Zr₃Ag (space group Imm2) by DFT-r2SCAN => 450 nm reflectance 57 %, 550 nm reflectance 58 %, 633 nm reflectance 61 %, 650 nm reflectance 61 %
ScTaIr6 (space group P4/mmm) by DFT-r2SCAN => ratio of absorption cross-section to particle volume for a small sphere suspended in water at wavelengths of 400 to 700 nm 8.4 μm²/μm³, ratio of absorption cross-section to particle volume for a small sphere suspended in water at wavelengths of 700 to 1350 nm 5.0 μm²/μm³
BiSbTeSe₂ (space group R3m) by DFT-HSE06 => theoretical energy gap 1.12 eV [observed: BiSbTeSe2 (alloy, R-3m): band gap 0.16 eV (300 K, onset of infrared transmittance)]
Sr5La5CuNi4O20 (space group P1) by r2SCAN+U shifted to the HSE06 gap => long-wavelength index of refraction 3.92, ion-clamped dielectric constant 15.4, refractive index at a wavelength of 589 nm 1.65, double refraction at long wavelengths 2.082, optical birefringence at 589 nm 1.803, energy at which direct absorption first reaches 1 per micrometre 0.67 eV
ordered Cd₀.₁₂₅Zn₀.₈₇₅Se (space group F4̄3m), point defect Se_Zn, 24g (0.0, 0.25, 0.25) by r2SCAN with HSE06 band edges (remark: further charges may be stable) => zero-phonon line energy E_ZPL for capture of an electron by the defect with charge +1 1.64 eV, reorganization energy for electron capture by the q = +1 defect 0.43 eV, mean phonon energy ħω for electron capture at q = +1 21 meV, lower bound on the Huang–Rhys factor S for electron capture in charge state +1 20.7, classical electron capture barrier for charge state +1 0.86 eV, peak emission energy Eem for electron capture at charge +1 (if radiative) 1.21 eV
Na₂Li₂Sr₂CaSi₂N₆ (space group Cm) by an estimate of Ce³⁺'s light (PBEsol ΔSCF and a learned potential's force constants, scaled to measurement) => estimated Ce³⁺ 5d→4f emission energy 1.66 eV
Ac₂AlVO₆ (space group C2/m) by r2SCAN+U => magnetization M 0.00 μ_B/atom
Ti₃CdB₄ (space group P6̄m2) by DFT-r2SCAN => elastic shear modulus 102.1 GPa, Young modulus 255 GPa
CuPt-type In₀.₅Al₀.₅P, -1% [0001] uniaxial strain by PBEsol0 => theoretical Eg^dir 3.079 eV [observed: In0.5Al0.5P (zincblende random alloy, F-43m): smallest direct gap 2.6 eV (film, low-temperature optical absorption)]
Ta₂NbO₆ (space group P4₂/mnm) by DFT-HSE06 => theoretical energy gap 1.08 eV
Hf₁₁Ru (space group Immm) by PET-OMAD-S (machine-learned potential) => volume 20.7 Å3/atom
BaMg₅P₄ (space group P3̄m1), +1.5% [11̄00] uniaxial strain by DFT-r2SCAN => volume 22.3 Å3/atom
K₄P₂Se₆·4H₂O (space group Cmce) by DFT-r2SCAN => formation enthalpy -1.02 eV/atom
TlIn₂PaCl₈ (space group P2/m) by r2SCAN+rVV10 => electron density-of-states effective mass 23 m₀, CB effective density of states at 300 K 2.7e+21 cm^-3, energy separation between the two lowest conduction bands 0.18 eV, hole effective mass mp* 5.5 m₀, hole eff. mass (in-plane) 4.8 m₀, hole density-of-states effective mass 7.3 m₀
La2Pd4SnGe3 (space group P-4m2) by DFT-r2SCAN => spectral position of the reflectivity minimum 430 nm, reflectance at the dip minimum 33 %
BeMg₃S₂Te₂ (space group R3m) by optB88-vdW => conduction-band effective mass 0.25 m₀
HfZrGe (space group I4/mmm) by DFT-r2SCAN => Re(ε) at 633 nm 0.92, imaginary part of the relative permittivity at 633 nm 20
RhPt₄Al₅ (space group P4/m) by r2SCAN+SOC (remark: doubtful: it includes the strain energy of another functional's geometry) => formation enthalpy -0.98 eV/atom
Cu2PdF8 (space group C2/m) by r2SCAN+rVV10 => in-plane me* 5.0 m₀, electron density-of-states effective mass 5.9 m₀, CB effective density of states at 300 K 3.6e+20 cm^-3, spacing of the two lowest conduction bands in the spin channel of the CBM 0.07 eV, hole density-of-states effective mass 34 m₀, VB effective density of states at 300 K 4.9e+21 cm^-3
MgCu₃ (space group Pm3̄m) by DFT-r2SCAN => formation enthalpy -0.02 eV/atom
InAl₄S₇ (space group Pmn2₁), T/K = 300 by DFT-r2SCAN => lattice thermal conductivity κL 3.2 W m-1 K-1, isotope-pure lattice thermal conductivity (LTC) 3.3 W m-1 K-1, phonon thermal conductivity κph in grains of size 100 nm 1.9 W m-1 K-1, phonon thermal diffusivity Dph 2.2 mm²/s, isochoric heat capacity Cv 1.46 MJ/(m³ K), heat-capacity-weighted anharmonic linewidth (% of frequency) 1.3
MoAlB MAB phase (space group Cmcm) by DFT-r2SCAN => temperature coefficient of resistivity at 300 K 0.44 % per K, specific electrical resistance at 77 K 1.8 μΩ cm, resistivity of a 8 nm nanowire along the most favorable of the three axes at 300 K 24 μΩ cm, current-weighted electron mean free path at 300 K 12 nm, Drude scattering time τ at 300 K 23 fs, electronic heat conductivity λe at 300 K by the Wiedemann–Franz–Lorenz law 34 W m-1 K-1
La₂HfCo (space group Pnma) by DFT-r2SCAN => partial DOS of La 5d states at EF per eV and La atom 0.93, partial DOS of La 4f states at EF per eV and La atom 0.11, partial DOS of Hf 5d states at EF per eV and Hf atom 1.18, partial DOS of Co 3d states at EF per eV and Co atom 0.57
LaOsRhB2 (space group F222) by DFT-r2SCAN => 450 nm reflectance 48 %, 550 nm reflectance 47 %, 633 nm reflectance 47 %, 650 nm reflectance 46 %
TiSi₂(111) (Fddd) on MgTi₂O₅(001) (Cmcm) by r2SCAN+rVV10 => shortest interatomic distance across the interface 1.68 angstrom, dipole-induced potential shift at the interface 0.50 eV
SrAl₂GeO₆ (space group C2/c), point defect F_O, Wyck. 8f, x/a = 0.18, y/b = 0.02, z/c = 0.08 by r2SCAN with HSE06 band edges (remark: further charges may be stable) => ZPL (h⁺ capture at q = 0) 4.29 eV, Franck–Condon relaxation energy on hole trapping by the 0 charge state 2.21 eV, mean phonon energy of the q → q + 1 hole-capture transition with q = 0 57 meV, lower bound on the Huang–Rhys factor S for hole capture in charge state 0 38.8, classical barrier height Eb for nonradiative h⁺ capture at q = 0 0.49 eV, emission peak energy for radiative hole capture in charge state 0 2.07 eV
In₃Ga₃AlAs₇ (space group R3m) by DFT-r2SCAN => volume 25.2 Å3/atom
RaNb₅O₈ (space group P4/m) by DFT-r2SCAN => N(EF) including spin-orbit coupling 0.14 per eV per atom
CoTe2 (space group Pa-3), j: 0.44, double counting: fixed, bands: r2scan, kelvin: 600 by r2SCAN+DMFT at 600 K with J = 0.44 eV and a fixed double counting, paramagnetic => DMFT spectral gap in the paramagnetic state 0.0 eV, largest dynamically screened local magnetic moment along a single axis in the paramagnetic phase (DMFT) 0.34 μB, largest instantaneous local magnetic moment along one axis from DMFT 1.30 μB [observed: CoTe2 (Pnnm): band gap 0 eV (a metal, no gap)]
GaAl₂N₃ (space group Imm2) by DFT-PBEsol => total (electronic + ionic) dielectric constant 9.0
SrB₂O₂(OH)₄ (space group C2/c) by r2SCAN shifted to the HSE06 gap => 589 nm refractive index for polarization 35° off the c-axis 1.58, 589 nm refractive index along an indicatrix axis inclined at 36° to a 1.59, index of refraction for b-polarized light (589 nm) 1.60
C₂₄H₂₇N₃O₈SZn (space group P1) by r2SCAN+rVV10 => energy above the convex hull 188 meV per atom, cohesive energy (E_coh) 4.86 eV/atom, density ρ 1.66 g/cm3